First-principles data

## 3C-SiC in F-43m, No. 216
r2SCAN results
cell volume per atom: 10 Å³ per atom
expt.: volume = 10.35 Å³/atom (diffraction)

## Fe2OF3 in Amm2
r2SCAN+U results
E_form: -2.3 eV per atom

## Ta2NiOs in P4/nmm, No. 129
PBE results
net magnetization: 0.0 μB per atom

## CaMn2Cu3P3 in Amm2
r2SCAN results
cell volume per atom: 15 Å³ per atom

## L11 PtCu in R-3m, No. 166, +4.5% uniaxial strain along [0001]
LDA results
minimum optical phonon frequency ω_min at the Γ point (imaginary modes negative): 94.96 cm-1

## AlIn2N2P in I-4m2
SevenNet-0 (machine-learned potential) results
remark: doubtful: it relaxed to a cell whose proportions differ from the given one's by over 8%
minimum optical phonon frequency ω_min at the Γ point (imaginary modes negative): 58.02 cm-1

## 4H-SnSe2 in P6_3mc, No. 186, Nb dopant on a Sn site, under -3% of biaxial strain in the (0001) plane, 1 in 8
PBE+D3(BJ) results
cell parameter a: 3.724 angstrom
lattice constant c: 12.23 angstrom
mean distance between the dopant and its 6 nearest neighbours: 2.611 angstrom
per-atom volume change ΔV/V0: -0.837 %

## In4N3Sb in Pmm2, No. 25
LDA results
remark: doubtful
DOS within ~0.4 eV of EF: 0.158 states/eV per atom

## antifluorite Be2C, -3% biaxial strain in the (001) plane
HSE06@PBE results
calculated minimum direct band gap: 4.957 eV

## BN in F-43m, No. 216, -1% biaxial strain in the (110) plane
PBEsol results
D_calc: 3.573 g/cm^3
mean nearest-neighbour distance: 1.548 angstrom
min. B–1NN distance: 1.548 angstrom
maximum distance from B to its first-shell neighbors: 1.559 angstrom
ε⊥ (normal to the (110) plane): 0.237 %
expt.: unstrained BN (cubic (c-BN), F-43m): density = 3.49 g/cm³

## CsTcO(OH)F2 in Pnma, No. 62
r2SCAN results
net magnetization: 0.0 μB per atom

## Cu2Zn2Ge in P-3m1, No. 164
r2SCAN results
cell volume per atom: 14 Å³ per atom